Computed values

At the r²SCAN level, Zr₅N₂ (C2/c) (remark: metallic, and in good metals electrons carry most of the heat) shows an electronic thermal conductivity by Wiedemann Franz at 300 K of 7.6 W/(m K), a bulk over shear modulus of 2.07, a longitudinal sound speed of 6.17 km/s, a transverse sound speed of 3.35 km/s, a mean sound speed of 3.73 km/s, a Debye temperature of 429 K and a minimum lattice thermal conductivity of 1.1 W/(m K).
At the r²SCAN level, InCu₃ (P6₃/mmc) (remark: metallic, and in good metals electrons carry most of the heat) shows an electronic thermal conductivity by Wiedemann Franz at 300 K of 130 W/(m K), a bulk over shear modulus of 3.34, a longitudinal sound speed of 4.36 km/s, a transverse sound speed of 2.02 km/s, a mean sound speed of 2.27 km/s, a Debye temperature of 282 K and a minimum lattice thermal conductivity of 0.81 W/(m K).
At the r²SCAN level, NiCaAsN (P4/nmm) (remark: metallic, and in good metals electrons carry most of the heat) shows an electronic thermal conductivity by Wiedemann Franz at 300 K of 18 W/(m K), a bulk over shear modulus of 1.87, a longitudinal sound speed of 6.05 km/s, a transverse sound speed of 3.38 km/s, a mean sound speed of 3.76 km/s, a Debye temperature of 457 K and a minimum lattice thermal conductivity of 1.2 W/(m K).
According to r²SCAN, In₂PdEu (Cmcm) (remark: metallic, and in good metals electrons carry most of the heat) has an electronic thermal conductivity by Wiedemann Franz at 300 K (PBEsol) of 37 W/(m K), a bulk over shear modulus of 2.30, a longitudinal sound speed of 3.41 km/s, a transverse sound speed of 1.79 km/s, a mean sound speed of 2.00 km/s, a Debye temperature of 207 K and a minimum lattice thermal conductivity of 0.47 W/(m K).
According to r²SCAN, Pt₂Sc₃ (P3̄m1) (remark: metallic, and in good metals electrons carry most of the heat) has an electronic thermal conductivity by Wiedemann Franz at 300 K (PBEsol) of 43 W/(m K), a bulk over shear modulus of 2.42, a longitudinal sound speed of 4.60 km/s, a transverse sound speed of 2.38 km/s, a mean sound speed of 2.66 km/s, a Debye temperature of 290 K and a minimum lattice thermal conductivity of 0.70 W/(m K).
According to r²SCAN, Rh₂LaSi₂ (I4/mmm) (remark: metallic, and in good metals electrons carry most of the heat) has an electronic thermal conductivity by Wiedemann Franz at 300 K of 31 W/(m K), a bulk over shear modulus of 1.58, a longitudinal sound speed of 5.65 km/s, a transverse sound speed of 3.31 km/s, a mean sound speed of 3.67 km/s, a Debye temperature of 420 K and a minimum lattice thermal conductivity of 1.0 W/(m K). In the lab, it shows a Debye temperature of 330 K.
At the r²SCAN level, Ru₂CaP₂ (I4/mmm) (remark: metallic, and in good metals electrons carry most of the heat) shows an electronic thermal conductivity by Wiedemann Franz at 300 K of 38 W/(m K), a bulk over shear modulus of 1.27, a longitudinal sound speed of 5.84 km/s, a transverse sound speed of 3.62 km/s, a mean sound speed of 3.99 km/s, a Debye temperature of 470 K and a minimum lattice thermal conductivity of 1.1 W/(m K).
At the r²SCAN level, BaMg2ZnGa (I4mm) (remark: metallic, and in good metals electrons carry most of the heat) shows an electronic thermal conductivity by Wiedemann Franz at 300 K of 26 W/(m K), a bulk over shear modulus of 1.66, a longitudinal sound speed of 4.08 km/s, a transverse sound speed of 2.36 km/s, a mean sound speed of 2.62 km/s, a Debye temperature of 264 K and a minimum lattice thermal conductivity of 0.56 W/(m K).
At the r²SCAN level, fcc Ni (remark: metallic, and in good metals electrons carry most of the heat) shows an electronic thermal conductivity by Wiedemann Franz at 300 K (PBEsol) of 430 W/(m K), a bulk over shear modulus of 2.02, a longitudinal sound speed of 6.27 km/s, a transverse sound speed of 3.42 km/s, a mean sound speed of 3.81 km/s, a Debye temperature of 518 K and a minimum lattice thermal conductivity of 1.5 W/(m K). When Ni (Fm-3m) is measured, the longitudinal speed of sound is 5.6 km/s (approximate), the transverse speed of sound is 2990 m/s, the mean speed of sound is 3.367 km/s (Debye average of CRC Handbook measured speeds) and the Debye temperature is 450 K (fcc).
At the r²SCAN level, Ir₂CaB₂ (Fddd) (remark: metallic, and in good metals electrons carry most of the heat) shows an electronic thermal conductivity by Wiedemann Franz at 300 K of 23 W/(m K), a bulk over shear modulus of 2.91, a longitudinal sound speed of 5.20 km/s, a transverse sound speed of 2.53 km/s, a mean sound speed of 2.84 km/s, a Debye temperature of 346 K and a minimum lattice thermal conductivity of 0.95 W/(m K).
At the r²SCAN level, Cu₂NiLa (R3m) (remark: metallic, and in good metals electrons carry most of the heat) shows an electronic thermal conductivity by Wiedemann Franz at 300 K of 28 W/(m K), a bulk over shear modulus of 3.17, a longitudinal sound speed of 4.09 km/s, a transverse sound speed of 1.93 km/s, a mean sound speed of 2.17 km/s, a Debye temperature of 247 K and a minimum lattice thermal conductivity of 0.65 W/(m K).
At the r²SCAN level, CoScB₄ (Pbam) (remark: metallic, and in good metals electrons carry most of the heat) shows an electronic thermal conductivity by Wiedemann Franz at 300 K (PBEsol) of 21 W/(m K), a bulk over shear modulus of 1.27, a longitudinal sound speed of 10.1 km/s, a transverse sound speed of 6.24 km/s, a mean sound speed of 6.88 km/s, a Debye temperature of 1002 K and a minimum lattice thermal conductivity of 3.0 W/(m K).
According to r²SCAN, Sc3Pd2Ga (P4/mmm) (remark: metallic, and in good metals electrons carry most of the heat) has an electronic thermal conductivity by Wiedemann Franz at 300 K of 32 W/(m K), a bulk over shear modulus of 2.88, a longitudinal sound speed of 4.94 km/s, a transverse sound speed of 2.40 km/s, a mean sound speed of 2.70 km/s, a Debye temperature of 306 K and a minimum lattice thermal conductivity of 0.78 W/(m K).
According to r²SCAN, Sc4Se3S (Cmmm) (remark: metallic, and in good metals electrons carry most of the heat) has an electronic thermal conductivity by Wiedemann Franz at 300 K of 12 W/(m K), a bulk over shear modulus of 1.95, a longitudinal sound speed of 5.70 km/s, a transverse sound speed of 3.15 km/s, a mean sound speed of 3.51 km/s, a Debye temperature of 387 K and a minimum lattice thermal conductivity of 0.91 W/(m K).
At the r²SCAN level, AlZnTi₂ (P4/mmm) (remark: metallic, and in good metals electrons carry most of the heat) shows an electronic thermal conductivity by Wiedemann Franz at 300 K of 27 W/(m K), a bulk over shear modulus of 1.58, a longitudinal sound speed of 6.59 km/s, a transverse sound speed of 3.86 km/s, a mean sound speed of 4.28 km/s, a Debye temperature of 508 K and a minimum lattice thermal conductivity of 1.3 W/(m K).
According to r²SCAN, Hf3TiC4 (Cmmm) (remark: metallic, and in good metals electrons carry most of the heat) has an electronic thermal conductivity by Wiedemann Franz at 300 K of 48 W/(m K), a bulk over shear modulus of 1.29, a longitudinal sound speed of 6.76 km/s, a transverse sound speed of 4.17 km/s, a mean sound speed of 4.60 km/s, a Debye temperature of 600 K and a minimum lattice thermal conductivity of 1.6 W/(m K).